DFT results

a learned potential, harmonic, at constant volume, on a structure that the potential relaxed and DFT didn't run on AgInP2O7 (space group P21/c), element: Ag finished: harmonic heat capacity at 298 K by a learned potential = 183 J/(mol K)
PBEsol, quasi-harmonic to first order, at constant pressure run on cubic InNi3N (space group No. 221) finished: heat capacity at constant pressure at 300 K by PBEsol = 113.5 J/(mol K)
r2SCAN, harmonic run on cubic IrTcHf2 (space group No. 225) finished: ratio of the lowest phonon gap's upper edge to its lower (1 if there is no gap) by r2SCAN = 1, zero-point energy by r2SCAN = 28.3 meV per atom, vibrational entropy at 298 K by r2SCAN = 137.6 J/(mol K)
DFT-PBEsol run on cubic Sc3HfN4 (space group No. 221) finished: mean linear thermal expansion coefficient at 300 K = 6.636 10⁻⁶/K, mean Grüneisen parameter at 300 K = 1.684, heat capacity at constant pressure at 300 K = 152.56 J/(mol K), entropy at 298.15 K = 126.72 J/(mol K)
r2SCAN+rVV10, harmonic run on TlLuO2 (space group R-3m) finished: ratio of the lowest phonon gap's upper edge to its lower (1 if there is no gap) by r2SCAN = 1, zero-point energy by r2SCAN = 44.6 meV per atom, vibrational entropy at 298 K by r2SCAN = 126.8 J/(mol K)
r2SCAN+rVV10, harmonic run on orthorhombic PtGeSe (space group No. 29), element: Ge finished: ratio of the lowest phonon gap's upper edge to its lower (1 if there is no gap) by r2SCAN = 1.04, zero-point energy by r2SCAN = 33.6 meV per atom, vibrational entropy at 298 K by r2SCAN = 93.3 J/(mol K), mean frequency of Ge's vibrations by r2SCAN = 209 cm⁻¹, mean force constant of Ge by r2SCAN = 203 N/m, root-mean-square displacement of Ge along one axis at 0 K by r2SCAN = 0.0359 Å
PBEsol, harmonic run on orthorhombic TcLuB4 (space group No. 65) finished: ratio of the lowest phonon gap's upper edge to its lower (1 if there is no gap) by PBEsol = 1.08, zero-point energy by PBEsol = 87.8 meV per atom, vibrational entropy at 298 K by PBEsol = 87.6 J/(mol K)
PET-OMAD-S (machine-learned potential) run on tetragonal GaBP2 (space group No. 115) finished: entropy at 298.15 K = 75.16 J/(mol K)
DFT-PBEsol run on hexagonal NbB2, at 8 GPa finished: lowest optical phonon at the zone centre (negative if imaginary) = 455.1 cm⁻¹, mean linear thermal expansion coefficient at 300 K = 4.873 10⁻⁶/K, thermal expansion coefficient across the c axis at 300 K = 2.614 10⁻⁶/K, thermal expansion coefficient along the c axis at 300 K = 9.391 10⁻⁶/K, mean Grüneisen parameter at 300 K = 1.635, heat capacity at constant pressure at 300 K = 48.15 J/(mol K); vs measured: NbB2 (P6/mmm) at ambient pressure: linear thermal expansion coefficient 8 10⁻⁶/K, linear thermal expansion coefficient 5.51 10⁻⁶/K (polycrystal, in the basal plane, 298 to 1023 K, high-temperature X-ray diffraction), linear thermal expansion coefficient 8.4 10⁻⁶/K (along c), heat capacity 49.41 J/(mol K) (298.16 K, drop calorimetry)
a learned potential, harmonic, at constant volume, on a structure that the potential relaxed and DFT didn't run on hexagonal Rh2BH (space group No. 194) finished: harmonic heat capacity at 298 K by a learned potential = 76.0 J/(mol K)
DFT-PBEsol run on rock-salt ScN (space group Fm-3m) finished: mean linear thermal expansion coefficient at 300 K = 7.672 10⁻⁶/K, mean Grüneisen parameter at 300 K = 1.764, heat capacity at constant pressure at 300 K = 38.08 J/(mol K), entropy at 298.15 K = 29.64 J/(mol K); vs measured: linear thermal expansion coefficient 8.1 10⁻⁶/K (Debye-Scherrer X-ray diffraction), heat capacity 37.1 J/(mol K) (298.15 K), standard entropy 7.1 cal/(mol K) (298 K)
PET-OMAD-S (machine-learned potential) run on trigonal Zn2SrAs2 (space group No. 164) finished: lowest optical phonon at the zone centre (negative if imaginary) = 69.15 cm⁻¹, mean linear thermal expansion coefficient at 300 K = 15.73 10⁻⁶/K, thermal expansion coefficient across the c axis at 300 K = 14.72 10⁻⁶/K, thermal expansion coefficient along the c axis at 300 K = 17.75 10⁻⁶/K, mean Grüneisen parameter at 300 K = 1.489, heat capacity at constant pressure at 300 K = 122.35 J/(mol K)
DFT-PBEsol run on Mg3ZnO4 (space group Pm-3m) finished: mean linear thermal expansion coefficient at 300 K = 11.34 10⁻⁶/K, mean Grüneisen parameter at 300 K = 1.675, heat capacity at constant pressure at 300 K = 157.84 J/(mol K), entropy at 298.15 K = 129.52 J/(mol K)
PBEsol, harmonic run on orthorhombic LuPO4 (space group No. 63) finished: ratio of the lowest phonon gap's upper edge to its lower (1 if there is no gap) by PBEsol = 1.08, zero-point energy by PBEsol = 86.4 meV per atom, vibrational entropy at 298 K by PBEsol = 105.6 J/(mol K), harmonic heat capacity at 298 K by PBEsol = 100.8 J/(mol K); vs measured: LuPO4 (I41/amd): standard entropy 99.72 J/(mol K) (298.15 K, adiabatic calorimetry), heat capacity 99.72 J/(mol K) (298.15 K, fit to adiabatic and drop calorimetry)
r2SCAN+rVV10, harmonic run on cubic ZnLiSb finished: vibrational entropy at 298 K by r2SCAN = 102.6 J/(mol K), lowest phonon among the waves that double the cell (negative if imaginary) by r2SCAN = 41 cm⁻¹, highest phonon at Γ without the LO shift by r2SCAN = 299 cm⁻¹, mean phonon frequency by r2SCAN = 178 cm⁻¹, zero-point energy by r2SCAN = 33.0 meV per atom, ratio of the lowest phonon gap's upper edge to its lower (1 if there is no gap) by r2SCAN = 1.73
PET-OMAD-S (machine-learned potential) run on cubic InLi2Mg (space group No. 225) finished: lowest optical phonon at the zone centre (negative if imaginary) = 144.5 cm⁻¹, mean linear thermal expansion coefficient at 300 K = 30.59 10⁻⁶/K, mean Grüneisen parameter at 300 K = 1.448, heat capacity at constant pressure at 300 K = 92.80 J/(mol K), entropy at 298.15 K = 119.56 J/(mol K)
DFT-PBEsol run on trigonal ordered GaAs0.75Sb0.25 (space group No. 156) finished: lowest optical phonon at the zone centre (negative if imaginary) = 39.58 cm⁻¹, mean linear thermal expansion coefficient at 300 K = 6.014 10⁻⁶/K, thermal expansion coefficient across the c axis at 300 K = 5.990 10⁻⁶/K, thermal expansion coefficient along the c axis at 300 K = 6.063 10⁻⁶/K, mean Grüneisen parameter at 300 K = 0.704, heat capacity at constant pressure at 300 K = 47.04 J/(mol K)
r2SCAN, harmonic, at constant volume run on cubic Sn4AlCu3Rh8 (space group No. 221), element: Sn finished: harmonic heat capacity at 298 K by r2SCAN = 378 J/(mol K)
a learned potential, harmonic, on a structure that the potential relaxed and DFT didn't run on hexagonal SnTlSr (space group No. 186) finished: ratio of the lowest phonon gap's upper edge to its lower (1 if there is no gap) by a learned potential = 1.16, zero-point energy by a learned potential = 16.3 meV per atom, vibrational entropy at 298 K by a learned potential = 150.6 J/(mol K)
DFT-PBEsol run on layered LiRhO2 (space group R-3m) finished: heat capacity at constant pressure at 300 K = 79.28 J/(mol K), entropy at 298.15 K = 69.04 J/(mol K), long-wavelength refractive index (mean over directions) = 2.729
DFT-PBEsol run on L12 Al3Sc finished: mean linear thermal expansion coefficient at 300 K = 12.46 10⁻⁶/K, mean Grüneisen parameter at 300 K = 1.562, heat capacity at constant pressure at 300 K = 91.16 J/(mol K), entropy at 298.15 K = 93.52 J/(mol K); vs measured: linear thermal expansion coefficient 16 10⁻⁶/K (polycrystal, 298 to 1173 K, push-rod dilatometry)
PET-OMAD-S (machine-learned potential) run on rhombohedral YRbS2 (space group No. 166) finished: entropy at 298.15 K = 139.44 J/(mol K)
r2SCAN, quasi-harmonic to first order, at constant pressure run on AlTaO4 (space group C2/m) finished: heat capacity at constant pressure at 300 K by r2SCAN = 105.6 J/(mol K); vs measured: heat capacity 97.08 J/(mol K) (polycrystal, 273 K, DSC)
DFT-PBEsol run on rhombohedral YKS2 (space group No. 166) finished: entropy at 298.15 K = 126.72 J/(mol K)